Computed values

We ran DFT-r2SCAN on Ge1 La3 Pt8 [R3m, no. 160] and found that its σ<sub>abs</sub>/V for a small spherical nanoparticle in water at λ = 400–700 nm is 13 μm²/μm³ and its σ<sub>abs</sub>/V for a small spherical nanoparticle in water at λ = 700–1350 nm is 5.6 μm²/μm³.

We ran DFT-r2SCAN on Ga1 La2 Zn2 [Cmmm, no. 65] and found that its Drude plasma energy ħΩ_p is 3.98 eV, its r.m.s. Fermi speed is 3.99 ×10⁵ m/s, its product of resistivity and mean free path is 13.6 ×10⁻¹⁶ Ω m², its lowest Drude plasma frequency is 3.43 eV, its ω<sub>p</sub>,max is 4.76 eV and its ρ × λ (best axis) is 9.29 ×10⁻¹⁶ Ω m².

When Mg4 Pd1 Sn2 [Cmmm, no. 65] is calculated with DFT-r2SCAN, the main component V<sub>zz</sub> of the EFG tensor at Pd is 1.80 ×10²¹ V/m², the quadrupole asymmetry parameter for palladium is 0.69, the magnitude of C<sub>Q</sub>(Pd) is 28.7 MHz, the highest nuclear quadrupole resonance frequency of palladium is 7.99 MHz, the main component V<sub>zz</sub> of the EFG tensor at Sn is -16.0 ×10²¹ V/m² and the quadrupole asymmetry parameter for tin is 0.34.

We ran r²SCAN+rVV10 with HSE06 band edges on a film of cubic CaTe(100) on trigonal HfS<sub>2</sub>(0001) and found that its valence band offset (CaTe relative to HfS<sub>2</sub>) is 1.84 eV and its conduction band offset (CaTe relative to HfS<sub>2</sub>) is 2.02 eV.

When Bi1 Br8 Cs1 Sn2 [P-1, no. 2] is calculated with r²SCAN+rVV10, the main component V<sub>zz</sub> of the EFG tensor at Cs is -8.96 ×10²¹ V/m², the quadrupole asymmetry parameter for cesium is 0.94, the magnitude of C<sub>Q</sub>(Cs) is 0.743 MHz, the highest nuclear quadrupole resonance frequency of cesium is 0.144 MHz, the main component V<sub>zz</sub> of the EFG tensor at Bi is 14.1 ×10²¹ V/m² and the quadrupole asymmetry parameter for bismuth is 0.55.

We ran DD-RSH-CAM on a substitutional copper impurity at the zinc site in C1 N2 Zn1 [I-42d, no. 122] (remark: further charges may be stable) and found that its zero-phonon line for hole capture in charge state -1 is 4.25 eV, its relaxation energy for hole capture in charge state -1 is 0.71 eV, its mean phonon energy ħω for hole capture at q = -1 is 130 meV, its Huang–Rhys factor (lower bound) for hole capture in the -1 charge state is 5.5, its crossing-point barrier for nonradiative multiphonon hole capture by the center in charge state -1 is 4.42 eV and its luminescence band maximum for radiative capture of a hole by the defect with charge -1 is 3.54 eV.

When a film of chalcopyrite MgGeP<sub>2</sub>(001) on cubic CdS(100) is calculated with r²SCAN+rVV10 (remark: not checked against measurements), the valence band offset (MgGeP<sub>2</sub> relative to CdS) is 0.35 eV and the conduction band offset (MgGeP<sub>2</sub> relative to CdS) is 0.52 eV.

We ran r²SCAN+rVV10 with HSE06 band edges on a substitutional nitrogen impurity at the tellurium site in Ag2 Cd1 Se2 Si1 Te2 [C2, no. 5] and found that its (0/-) acceptor level above the valence band is 0.07 eV and its (0/-) acceptor level below the conduction band is 1.26 eV.

We ran DFT-r2SCAN on AgBSe2 [Pna21] and found that its m<sub>h</sub>* (∥ a) is 0.21 mₑ, its hole effective mass along [010] is 1.2 mₑ and its m<sub>h</sub>* (∥ c) is 1.6 mₑ.

When I-42m Cu2ZnSiTe4(001) on C2/c Li3TaO4(001) is calculated with r²SCAN+rVV10, the W<sub>sep</sub> is 0.65 J m⁻², the closest atomic contact across the interface is 1.94 Å and the interface dipole potential step ΔV is 0.17 eV.

We ran GW (G0W0 from r²SCAN) on F6 Mn1 Na1 Rb2 [I4/mmm, no. 139] and found that its calculated direct band gap is 4.89 eV, its calculated energy gap including spin-orbit interaction is 4.84 eV, its magnitude of the valence-band-edge exchange splitting is 3.18 eV, its energy separation between the spin-up and spin-down conduction band minima is 1.69 eV, its Z factor at the valence band edge is 0.76 and its QP weight at the CBM is 0.74.

When Cl3 Si1 [R-3, no. 148] (-2.4% biaxial strain in the (0001) plane) is calculated with optB88-vdW, the harmonic mean of the directional hole effective masses is 2.027 mₑ, the strain energy is 4.117 meV/atom and the avg. in-plane stress (+ = tension) is -1.111 GPa.

We ran DFT-r2SCAN on As2 Hf1 [I4/mcm, no. 140] and found that its main component V<sub>zz</sub> of the EFG tensor at Hf is -4.84 ×10²¹ V/m², its quadrupole asymmetry parameter for hafnium is 0.00, its magnitude of C<sub>Q</sub>(Hf) is 395 MHz, its highest nuclear quadrupole resonance frequency of hafnium is 84.6 MHz, its main component V<sub>zz</sub> of the EFG tensor at As is 17.1 ×10²¹ V/m² and its quadrupole asymmetry parameter for arsenic is 0.51.

When Nb1 V1 [Cmmm, no. 65] is calculated with DFT-HSE06, the calculated band gap E<sub>g</sub> is 0.0 eV.

When Br6 Mg1 Na1 Tl1 [P-31c, no. 163] is calculated with r²SCAN+rVV10, the main component V<sub>zz</sub> of the EFG tensor at Na is -0.108 ×10²¹ V/m², the quadrupole asymmetry parameter for sodium is 0.00, the magnitude of C<sub>Q</sub>(Na) is 0.272 MHz, the highest nuclear quadrupole resonance frequency of sodium is 0.136 MHz, the main component V<sub>zz</sub> of the EFG tensor at Tl is 1.18 ×10²¹ V/m² and the quadrupole asymmetry parameter for thallium is 0.00.

When Br7 Cs3 Mn1 [P4/mbm, no. 127] is calculated with r²SCAN+U+rVV10, the CBM effective mass is 4.20 mₑ.

We ran r²SCAN+SOC on free carriers (electrons) in Cu1 In1 Mg1 Te3 [Cm, no. 8] (remark: The undoped crystal's own electrons and holes change the coefficient by 10 μV/K or more up to 10¹⁸ per cm³ at 900 K, and the second set's often at heavier doping and lower temperature too. Those values hang on the gap, and on giving electrons and holes the same relaxation time. r2SCAN usually makes a gap too narrow. HSE06 gives these bands a gap of 1.24 eV) and found that its maximum power factor per unit relaxation time (PF/τ) at 300 K is 5.0 ×10¹⁰ W/(m K² s), its maximum power factor per unit relaxation time (PF/τ) at 600 K is 16 ×10¹⁰ W/(m K² s) and its maximum power factor per unit relaxation time (PF/τ) at 900 K is 30 ×10¹⁰ W/(m K² s).

When TlNbOCl4 [Pbca] is calculated with r²SCAN+rVV10, the E(VB) − E(VB−1) is 0.00 eV.

When B2 TbMg(100) deposited on tetragonal Cu<sub>2</sub>ZnGeSe<sub>4</sub>(001) is calculated with r²SCAN+rVV10 with HSE06 band edges (remark: this method failed a lab check: a barrier's change between two metals on one substrate; 4f levels left out), the n-type barrier height is 0.105 eV and the p-type barrier height is 0.690 eV.

We ran DFT-HSE06 on Lu2Cr3O12 [Fddd] and found that its calculated direct band gap is 3.29 eV.

When the (0001) surface of SrZn2N2 [P-3m1] (ending in Zn over N) is calculated with DFT-r2SCAN, the half the trace of the surface stress tensor (tensile positive) is 3.3 N/m.

In experiments on FeCo2Si (Fm-3m), the formation enthalpy is -154 kJ/mol, or -0.398 eV/atom (powder, 298 K, high-temperature direct synthesis calorimetry). We ran DFT-PBEsol on Heusler FeCo<sub>2</sub>Si and found that its formation energy per atom is -0.4 eV/atom.

We ran DFT-r2SCAN on LaBO3 [Pnma] (temperature: 600, carriers: electrons, doping: 19) and found that its longitudinal elastic constant supplied to AMSET is 181 GPa.

We ran r²SCAN shifted to the HSE06 gap on Cl4 H3 K1 [R-3c, no. 167] and found that its threshold energy for direct absorption of 1 per micrometer is 7.12 eV, its calculated energy difference ΔE (absorption onset minus band gap) is 0.05 eV, its threshold energy for direct absorption of 10 per micrometer is 7.73 eV, its direct-transition absorption coefficient α(589 nm) is 0.00 per μm and its η<sub>max</sub> of an ideal 0.5 μm thick solar cell (direct transitions only) is 0.0 %.